We ran HSE06@PBE on a (001) film of zirconium silicate (ZrSiO4) (around 8 angstroms thick, outermost oxygen swapped out for sulfur) and found that its computed energy gap is 2.4 eV.
When ZnNaRbTe2 [C2/m, No. 12] is calculated with r2SCAN meta-GGA, the average volume per atom is 38 A^3/atom.
We ran r2SCAN meta-GGA on K3AuO [Pm-3m] (-1.5% biaxial strain in the (001) plane, other dimensions held) and found that its average nearest-neighbor distance is 2.796 Å, its minimum first-shell distance around K is 2.575 Å and its first-shell K bond distance (max.) is 2.614 Å.
We ran HSE06 hybrid DFT on RbB2F7 [Cm, No. 8] and found that its computed direct band gap is 10.20 eV.
We ran r2SCAN+rVV10 on GaFeS3 [Cmc21, No. 36] and found that its density is 3.53 g/cm³, its decomposition energy ΔEd (compound minus competing phases) is 67 meV atom⁻¹ and its cohesion energy is 4.06 eV/atom.
When SnMgTe2 [P4/mmm, No. 123] is calculated with vdW-DF-cx, the enthalpy of formation is -0.5 eV/atom.
We ran PET-OMAD-S (machine-learned potential) on perovskite AlTi3C and found that its B0 is 149 GPa. Measurements on it find a bulk modulus of 140.4 GPa (powder).
When Mg2In5Ga [P4mm] is calculated with GGA-PBE, the density is 5.84 g/cm³, the decomposition energy ΔEd (compound minus competing phases) is 21 meV atom⁻¹, the cohesion energy is 2.19 eV/atom and the D(EF) is 0.46 per eV per atom.
We ran PET-OMat-S (machine-learned potential) on AlSc2N3 [P-3m1, No. 164] ((10-10) in-plane biaxial strain of +3%) and found that its mean κ_lat (T = 300 K) is 8.014 W/mK, its lattice thermal conductivity κ⊥ (normal to c) at 300 K is 7.829 W/mK, its c-axis lattice thermal conductivity at 300 K is 8.384 W/mK and its directionally averaged lattice thermal conductivity at 300 K without isotope scattering is 8.015 W/mK.
When Y3Sc3OsTe2 [P-62m] is calculated with r2SCAN meta-GGA, the density is 6.34 g/cm³, the decomposition energy ΔEd (compound minus competing phases) is -11 meV atom⁻¹, the cohesion energy is 4.99 eV/atom and the D(EF) is 0.97 per eV per atom.
We ran r2SCAN meta-GGA on Mg2AuIn [F-43m] and found that its magnetic moment is 0.0 μB per atom.
When AlInP2 [P-4m2, No. 115] (uniaxial strain ∥ [110]: +1.6%) is calculated with HSE06 hybrid DFT, the computed minimum direct band gap is 2.483 eV. As measured, In0.5Al0.5P (zincblende random alloy, F-43m) has a smallest direct gap of 2.6 eV (film, low-temperature optical absorption).
When Mg2CaAs2 [P-3m1, No. 164] is calculated with HSEsol, the computed energy gap is 1.8 eV.
We ran DFT-LDA on AuLi3 [Fm-3m, No. 225] (uniaxial strain ∥ [001]: +1.5%) and found that its DOS within ~0.2 eV of EF is 0.326 states/eV per atom, its mean Fermi speed is 7.278 10⁵ m/s, its strain energy per atom is 0.027 meV atom⁻¹ and its σ (uniaxial, tension positive) is 0.027 GPa.
When SiSn [P-6m2, No. 187] ((0001) in-plane biaxial strain of +2.25%) is calculated with MS2, the strain energy per atom is 12.88 meV atom⁻¹ and the half-trace of the in-plane stress tensor (compression negative) is 3.286 GPa.
We ran AM05 on TlPt5Si [P4/mmm, No. 123] ((001) in-plane biaxial strain of +1.5%) and found that its computed energy gap is 0.0 eV.